Simulation summary

AgIn5Se4S4 [P-42m]
functional: r²SCAN and r²SCAN+rVV10
no: 2.571
nc: 2.552

orthorhombic strontium cerate
functional: DFT (r2SCAN)
hole Fröhlich parameter αh: 5.46
E_bind of the hole polaron: 365 meV
mean LO phonon frequency ωLO: 61 meV

ScV4Al8 [I4/mmm, no. 139]
functional: DFT (r2SCAN)
Sc 3d contribution to N(EF) in states per eV per Sc atom: 0.31
V 3d contribution to N(EF) in states per eV per V atom: 0.38
Al 3p contribution to N(EF) in states per eV per Al atom: 0.12

GaAlSSe2 [Cc], (010) surface, 17.2 Å film
functional: hybrid DFT (HSE06)
calculated Eg (direct): 3.037 eV

AgSc2O2(PO4) [C2/c, no. 15]
functional: r²SCAN+rVV10
volume per atom: 11.9 A^3/atom

ZrRhAl5 [P4/mmm, no. 123]
functional: rVV10
ΔEf: -0.60 eV atom⁻¹

manganese molybdate [Cmcm, no. 63]
functional: r²SCAN+U
dNN(Mo–O): 1.74 Å
dNN(Mn–O): 2.11 Å

N2S4O2 [P-1, no. 2]
functional: r²SCAN+rVV10
VB1–VB2 splitting: 0.04 eV

film of trigonal BaMg2Sb2(0001) on orthorhombic Sc2S3(001)
functional: r²SCAN+rVV10
interface separation energy: 0.705 J m-2
shortest film–substrate distance: 2.47 Å
interface dipole: -0.303 eV

Hf3CuSi3 [C2/m, no. 12]
functional: DFT (r2SCAN)
bulk resistivity times mean free path along the axis where the product is largest: 27.1 ×10⁻¹⁶ Ω m²

CsPbYI6 [P312, no. 149]
functional: r²SCAN+rVV10
5p orbital population per Cs atom (occupied states): 6.0
DOS-weighted average of E − E_VBM over occupied Cs 5p states: -7.31 eV
6s orbital population per Pb atom (occupied states): 2.0
DOS-weighted average of E − E_VBM over occupied Pb 6s states: -6.60 eV
6p orbital population per Pb atom (occupied states): 1.6
4d orbital population per Y atom (occupied states): 1.7

Ca2NiRh2 [Immm, no. 71]
functional: DFT (r2SCAN)
Weiss temperature θW: 202 K

Co6Ge2Si [Amm2, no. 38]
functional: DFT (r2SCAN)
shear modulus: 83.0 GPa
elastic modulus: 218 GPa
Poisson's ratio (μ): 0.31
crystal density: 8.55 g/cm3
B: 192 GPa
Ranganathan–Ostoja-Starzewski anisotropy index: 0.27

Rb2CuAuO4 [Amm2, no. 38]
functional: DFT-PBEsol
lowest optical-branch frequency at the BZ center (negative for an imaginary mode): 59.38 cm-1

Zr8Bi [I4/mmm, no. 139]
functional: DFT (r2SCAN)
interstitial electron count per f.u.: 0.08

NbP2Se6 [P1, no. 1]
functional: r²SCAN+rVV10
Vzz at the Nb nucleus: 8.02 ×10²¹ V/m²
quadrupole asymmetry parameter for niobium: 0.26
magnitude of the Nb quadrupole coupling constant: 62.0 MHz
highest-frequency Nb NQR line: 10.3 MHz

B20 RuGe [P2_13, no. 198]
functional: hybrid DFT (HSE06)
calculated minimum direct band gap: 0.70 eV
calculated E_gap with SO coupling: 0.52 eV
observed: band gap = 0.15 eV (B20 cubic, ceramic, electrical resistivity)

CsNaS [P4/nmm, no. 129]
functional: r²SCAN+rVV10 and r²SCAN
mean LO phonon frequency ωLO: 26 meV

CoPd3Si8 [Cmmm, no. 65]
functional: optB86b-vdW
volume per atom: 15.2 A^3/atom

CsAuClF2 [C2/m, no. 12]
functional: DFT (r2SCAN)
ΔEf: -1.71 eV atom⁻¹

Hg2PoTe [P4/mmm, no. 123], +3% axial strain along [110] at fixed cross-section
functional: DFT (r2SCAN)
density of states within about 0.2 eV of the Fermi energy: 0.617 states/eV per atom
mean carrier speed at the Fermi energy: 7.187 10⁵ m/s
axial stress under uniaxial loading (tensile positive): 2.071 GPa

ordered Cs1.5Rb0.5TeO4 [P-3m1, no. 164]
functional: r²SCAN with spin–orbit coupling
spin splitting ΔEVB: 0.00 meV
linear-in-k valence-band spin-splitting parameter: 0.00 eV Å
spin splitting ΔCB: 0.00 meV
CB spin-splitting coefficient α: 0.00 eV Å

Tb5P2S3 [Immm, no. 71]
functional: DFT (r2SCAN)
ΔEf: -2.19 eV atom⁻¹

ordered Mg0.25Zn0.75S [I-42m, no. 121], calculated at 600 K
functional: DFT (r2SCAN)
100 × F_cubic/F_harmonic at classical thermal displacements: 30
percent of heat-carrying phonon scattering due to four-phonon processes: 22
coherences' conductivity κC as a percentage of total lattice thermal conductivity: 3

Sr2Pd6AlAs [R-3m, no. 166]
functional: DFT (r2SCAN)
small-sphere absorption in water over the 400–700 nm range: 21 μm²/μm³
small-sphere absorption in water over the 700–1350 nm range: 5.0 μm²/μm³

Sr2(CN2)F2(01-11) [P-3m1, no. 164]
functional: r²SCAN+rVV10
VBM depth below vacuum: 4.81 eV

KGa2TiSbO8 [P4_2/m, no. 84], face: (1 2 2)
functional: DFT (r2SCAN)
A({122})/A_total from the Wulff construction: 26 %

L12 Zr3Al
functional: LAK
ΔEf: -0.28 eV atom⁻¹

YPd4Ge12 [Im-3, no. 204]
functional: DFT (r2SCAN)
unscreened Drude plasma energy: 3.49 eV
lowest plasmon frequency: 16.91 eV
solar absorptance αs (opaque): 35 %
visible light transmittance of a 10 nm film: 15 %
average interband ε₂ between 800 and 2500 nm: 53

Zn5HgTe6 [P1, no. 1]
functional: AK13
electron effective mass m*: 0.09 m_0

BaLa3In2 [Pmc2_1, no. 26]
functional: MS-PBEl
density of states within about 0.4 eV of the Fermi energy: 1.032 states/eV per atom

Ni3O4 [Fd-3m, no. 227]
functional: r²SCAN+U
electronic DOS at the Fermi energy: 0.39 per eV per atom